Ba2Ca2P2S (space group I4/mmm), free holes / r2SCAN+SOC (remark: The undoped crystal's own electrons and holes change the coefficient by 10 μV/K or more up to 10¹⁹ per cm³ at 900 K, and the second set's often at heavier doping and lower temperature too. Those values hang on the gap, and on giving electrons and holes the same relaxation time. r2SCAN usually makes a gap too narrow. HSE06 gives these bands a gap of 1.13 eV) / 900 K Seebeck coefficient when doped to 1e+19 carriers per cubic centimeter: 473 uV/K / 900 K Seebeck coefficient when doped to 1e+20 carriers per cubic centimeter: 309 uV/K / 900 K Seebeck coefficient when doped to 1e+21 carriers per cubic centimeter: 137 uV/K
EuGe2-type calcium disilicide / r2SCAN+SOC (remark: The undoped crystal's own electrons and holes change the coefficient by 10 μV/K or more up to 10²¹ per cm³ at 300 K, up to 10²¹ at 600 K and up to 10²¹ at 900 K, and the second set's often at heavier doping and lower temperature too. Those values, of which some even have their sign reversed, hang on the overlap, and on giving electrons and holes the same relaxation time. r2SCAN can close a real gap) / intrinsic conductivity per unit relaxation time (σ/τ) at T = 300 K: 180 ×10¹⁸ per Ω m s / intrinsic conductivity per unit relaxation time (σ/τ) at T = 600 K: 180 ×10¹⁸ per Ω m s / intrinsic conductivity per unit relaxation time (σ/τ) at T = 900 K: 190 ×10¹⁸ per Ω m s
CoTi5 (space group P4/mmm) / PET-OMat-S (machine-learned potential) / bulk modulus B: 116 GPa
AlInMgO4 (space group R3m) / PBEsol on HSE06 bands+SOC / spherically averaged electron mobility μn (300 K): 216.9 cm²/(V s) / μn (⊥ c, T = 300 K): 244.7 cm²/(V s) / c-axis component of the electron mobility tensor at 300 K: 161.4 cm²/(V s)
Ga2GeMgN4 (space group I-42m), N vacancy defect (v_N) / HSE06 / transition level ε(+3/+2) measured from the VBM: 0.37 eV / transition level ε(+3/+2) measured down from the CBM: 3.06 eV / transition level ε(+2/+1) measured from the VBM: 0.47 eV / transition level ε(+2/+1) measured down from the CBM: 2.96 eV / transition level ε(+1/0) measured from the VBM: 2.94 eV / transition level ε(+1/0) measured down from the CBM: 0.49 eV
P-3m1 CaO2H2(0001) on I-42d CuGaS2(101) / r2SCAN+rVV10 / W_sep: 0.259 J/m^2 / minimum distance across the interface d_min: 1.94 Å / interface dipole potential step ΔV: -1.56 eV
C4NiSc3 (space group Immm) / r²SCAN / median phonon energy weighted by contribution to the resistivity at 77 K: 25 meV
GaN2OP (space group Cm), temperature: 300 / Boltzmann equation in PET-MAD, on a structure that the potential relaxed and DFT didn't / direction-averaged lattice thermal conductivity at 300 K from the phonon BTE with a machine-learning interatomic potential: 42.25 W m⁻¹ K⁻¹ / largest principal value of the lattice thermal conductivity tensor at 300 K (machine learning interatomic potential, phonon BTE): 65.83 W m⁻¹ K⁻¹ / lowest directional lattice thermal conductivity at 300 K from the Boltzmann transport equation with a machine-learning interatomic potential: 25.47 W m⁻¹ K⁻¹ / ratio of maximum to minimum directional lattice thermal conductivity at 300 K from the Boltzmann transport equation with a machine learning interatomic potential: 2.58 / average isotopically pure lattice thermal conductivity at 300 K (BTE, machine-learning potential): 42.80 W m⁻¹ K⁻¹ / mode-averaged relative phonon linewidth ⟨Γ/ω⟩ (MLFF + BTE, 300 K): 0.79 %
54.2Al2O3-15.3Y2O3-18.6SiO2-11.9TiO2 glass (mol%) / r2SCAN+rVV10 (remark: a learned potential made the glass) / density (d): 3.586 g/cm3 / Young's modulus E: 126.908 GPa / mean cation coordination number: 4.919 / avg. bond length: 1.922 Å / formation energy: -3.329 eV atom⁻¹
InSeTe (space group P2_1/c) / r2SCAN+rVV10 / bulk modulus B: 21 GPa
Al2N4SnZn (space group I-4) / r²SCAN (remark: without LO-TO splitting) / highest optical phonon frequency at Γ: 714 cm-1
Nb2VZn (space group P4/mmm) / r²SCAN / unscreened plasma energy of the conduction electrons: 4.73 eV / unscreened plasma energy (minimum over polarisation directions): 4.27 eV / lowest plasmon frequency: 18.32 eV / Q_LSP (−ε′/ε″) at 633 nm: 0.00 / total solar absorptance of an opaque surface: 39 % / VLT (10 nm film): 18 %
Rb2Ba3Cu2Sb2S10 (space group C2/m), neutral Sb-on-S antisite (next to 1 Cu and 1 S), 38-atom cell / PBEsol (remark: doubtful: it relaxed to a cell whose proportions differ from the given one's by over 8%) / total magnetization of the cell: 0.998 Bohr magnetons / largest atomic spin magnetic moment: 0.188 Bohr magnetons
wurtzite ZnS (space group P63mc) / r²SCAN (remark: without LO-TO splitting) / highest optical phonon frequency at Γ: 339 cm-1; vs observed: ZnS (F-43m): highest zone-centre phonon = 277.5 cm⁻¹ (16 K, Raman scattering)
AgSScSe (space group R3m) / r²SCAN / stiffness matrix element C11: 102 GPa / stiffness matrix element C12: 41.5 GPa / stiffness matrix element C13: 52.3 GPa / stiffness matrix element C33: 135 GPa / stiffness matrix element C44: 10.9 GPa / stiffness matrix element C14: -4.8 GPa
Rh2TaTi (space group P4/mmm) / r²SCAN / EFG tensor eigenvalue Vzz for Ti: 0.89 ×10²¹ V/m² / EFG asymmetry (Ti): 0.05 / magnitude of e²qQ/h at the Ti site: 5.34 MHz / highest nuclear quadrupole resonance frequency of titanium: 1.14 MHz / EFG tensor eigenvalue Vzz for Ta: -4.73 ×10²¹ V/m² / EFG asymmetry (Ta): 0.06
Y5ScN4 (space group C2/m) / PET-OMat-S (machine-learned potential) / ΔHf: -1.4 eV atom⁻¹
Ba2Se2Te (space group I4/mmm), electron carriers / r2SCAN+SOC / max. power factor/τ (T = 600 K): 26 ×10¹⁰ W/(m K² s) / max. power factor/τ (T = 900 K): 51 ×10¹⁰ W/(m K² s)
ordered HgS0.25Se0.5Te0.25 (space group R3m), +0.75% biaxial strain in the (10-10) plane / r²SCAN / unit-cell parameter a: 4.380 Å / lattice parameter c: 43.51 Å / theoretical density: 7.655 g/cm3 / mean nearest-neighbour (NN) spacing: 2.662 Å / largest Te–ligand distance in the first coordination shell: 2.841 Å / strain along the (10-10) plane normal: -0.888 %
S5SeZr3 (space group Cm), on the lattice of Sn3S5Se / PET-MAD-S 1.6+D3(BJ) (machine-learned potential) / min. optical phonon freq. at Γ (imag. as negative): 59.25 cm-1
ordered Ge0.75Si0.25S2 (001) (space group P2_1/m) / r2SCAN+rVV10 / specific surface energy: 0.1 J/m^2
yttrium sesquiselenide (001) (space group Fddd), YSe2-terminated, with Y2Se2 beneath, from the bulk band edges / HSE06 / CBM depth below vacuum: 3.5 eV
CoIrLa6Pt2 (space group R3) / r²SCAN / avg. Bader vol. (La): 27.9 Å3 / avg. Bader vol. (Co): 28.3 Å3 / avg. Bader vol. (Ir): 35.3 Å3 / avg. Bader vol. (Pt): 37.1 Å3
Sc4CuZn2Ga (space group R-3m) / r²SCAN / volume-normalised absorption cross-section of a small spherical particle in water over 400–700 nm: 16 μm²/μm³ / volume-normalised absorption cross-section of a small spherical particle in water over 700–1350 nm: 7.7 μm²/μm³